{"compound": "Ba2BiPO2Te3", "space_group": "Cm, No. 8", "method": "r2SCAN", "crystal density [g/cm³]": 5.880, "mean NN distance [angstrom]": 2.411, "a-axis lattice constant [angstrom]": 14.48, "lattice constant b [angstrom]": 4.298, "c-axis length [angstrom]": 10.05, "angle between the a and c axes of the conventional cell [deg]": 122.9}
{"compound": "Ba4IrO6", "space_group": "R-3c, No. 167", "method": "r2SCAN", "average on-site force constant of Ba [N/m]": 106, "average on-site force constant of Ir [N/m]": 490, "average on-site force constant of O [N/m]": 120}
{"compound": "ZrAg4 (001)", "space_group": "Immm, No. 71", "system": "7.3 Å film", "method": "r2SCAN", "mean NN distance [angstrom]": 2.856, "geometric slab thickness excluding atomic radii [angstrom]": 5.710, "minimum nearest-neighbour distance [angstrom]": 2.855}
{"compound": "SrCa2N2", "space_group": "P-3m1, No. 164", "method": "r2SCAN shifted to the HSE06 gap", "RI at 589 nm (polarization ⊥ c)": 2.39, "refractive index nc at 589 nm": 2.46}
{"compound": "Ba5(BO3)3Cl", "space_group": "C2221, No. 20", "method": "HSE06", "calculated bandgap [eV]": 5.35}
{"compound": "SrPdGa", "space_group": "Pnma, No. 62", "method": "r2SCAN", "ε2^inter(3 eV)": 7.1, "ε2^inter(5 eV)": 3.9}
{"compound": "Ni2PtS4", "space_group": "Imma", "method": "r2SCAN", "Ni 3d electron count per atom (filled states)": 8.6, "nickel 3d band centre (filled states only, Fermi level at zero) [eV]": -2.51, "Pt 5d electron count per atom (filled states)": 8.3, "platinum 5d band centre (filled states only, Fermi level at zero) [eV]": -4.66, "S 3p electron count per atom (filled states)": 4.5, "sulfur 3p band centre (filled states only, Fermi level at zero) [eV]": -4.46}
{"compound": "NbVSnC", "space_group": "P-3m1, No. 164", "method": "r2SCAN", "ρλ figure of merit along the worst transport axis [×10⁻¹⁶ Ω m²]": 37.9}
{"compound": "B2 ruthenium monoaluminide", "space_group": "Pm-3m, No. 221", "method": "vdW-DF2", "volume per atom [Å³ per atom]": 14.3, "lab value": "volume = 13.39 Å³/atom (diffraction)"}
{"compound": "argentic fluoride", "space_group": "Cmce, No. 64", "method": "r2SCAN+rVV10", "average on-site plus induced spin moment μs per Ag [Bohr magnetons]": 0.80}
{"compound": "MnSn2O6", "space_group": "P42/mnm", "method": "r2SCAN+U", "me* (DOS) [m_0]": 2.1, "effective density of states in the conduction band at 300 K [per cm³]": 7.9e+19, "spacing of the two lowest conduction bands in the spin channel of the CBM [eV]": 0.00, "separation between the spin-up and spin-down conduction band minima [eV]": 1.01, "mh [m_0]": 1.6, "mh* (DOS) [m_0]": 1.0}
{"compound": "Rb2Hg2SnBr8", "space_group": "C2/m, No. 12", "method": "r2SCAN+rVV10", "E_hull [meV per atom]": 83, "E_coh per atom [eV atom⁻¹]": 2.46, "crystal density [g/cm³]": 5.08, "formation energy per atom including spin-orbit coupling [eV atom⁻¹]": -1.032}
{"compound": "Ti3PoCl7", "space_group": "P3m1", "method": "r2SCAN+U+rVV10", "area-normalized exfoliation energy [meV/Å²]": 9.8, "exfoliation energy [meV per atom]": 41, "exfoliation energy relative to a lower-energy bulk stacking [meV/Å²]": 10.5}
{"compound": "C14H10BrN3O3", "space_group": "P1, No. 1", "method": "r2SCAN+rVV10", "E_hull [meV per atom]": 401, "E_coh per atom [eV atom⁻¹]": 5.07, "crystal density [g/cm³]": 1.78}
{"compound": "CuGa3Sb2Te2", "space_group": "P-4m2", "method": "HSEsol", "calculated lowest direct bandgap [eV]": 0.68, "calculated band gap including spin-orbit coupling [eV]": 0.44, "crystal density [g/cm³]": 5.85, "energy above the convex hull of competing phases [meV per atom]": 9}
{"compound": "BaMg2AgGe", "space_group": "I4mm, No. 107", "method": "r2SCAN", "Ge 4p electron count per atom (filled states)": 4.3, "germanium 4p band centre (filled states only, Fermi level at zero) [eV]": -1.78}
{"compound": "YCuW2O8", "space_group": "P2/c, No. 13", "method": "HSE06", "calculated lowest direct bandgap [eV]": 2.33, "calculated band gap including spin-orbit coupling [eV]": 2.10, "calculated minimum direct band gap with spin-orbit coupling [eV]": 2.28}
{"compound": "Na2NiH4", "space_group": "I4/mmm", "method": "r2SCAN", "me* (DOS) [m_0]": 1.0, "effective density of states in the conduction band at 300 K [per cm³]": 2.5e+19, "energy difference between the first and second conduction bands [eV]": 2.20, "mh [m_0]": 6.1, "mh* (DOS) [m_0]": 11, "NV (300 K) [per cm³]": 8.7e+20}
{"compound": "ZnNb2B6", "space_group": "P6/mmm, No. 191", "method": "BEEF-vdW", "ΔHf [eV atom⁻¹]": -0.37}
{"compound": "Sr4PbCeO8", "space_group": "P2/m, No. 10", "method": "r2SCAN + SOC", "valence-band spin splitting [meV]": 0.00, "coefficient α of the SOC-induced valence-band spin splitting [eV Å]": 0.00, "spin splitting of the conduction band [meV]": 0.00, "spin-splitting coefficient αCB [eV Å]": 0.00}
{"compound": "Ac2NI2Cl", "space_group": "Ibam, No. 72", "method": "r2SCAN+rVV10", "shortest Ac–N bond length [angstrom]": 2.47, "shortest Ac–Cl bond length [angstrom]": 3.05, "shortest Ac–I bond length [angstrom]": 3.43}
{"compound": "ferroelectric LiTaO3", "space_group": "R3c", "system": "O vacancy, in the growth that favours it most", "method": "r2SCAN with HSE06 band edges", "remark": "further charges may be stable", "formation energy in the +2 charge state with the Fermi level at the valence band maximum [eV]": -6.24, "formation energy in the +1 charge state with the Fermi level at the valence band maximum [eV]": -2.01, "formation energy in the 0 charge state with the Fermi level at the valence band maximum [eV]": 2.54}
{"compound": "Ca2Mg3", "space_group": "P4/mmm", "method": "r2SCAN", "bulk elastic modulus [GPa]": 28}
{"compound": "CaMg2Se3", "space_group": "Immm, No. 71", "method": "PBEsol", "volume per atom [Å³ per atom]": 21.9}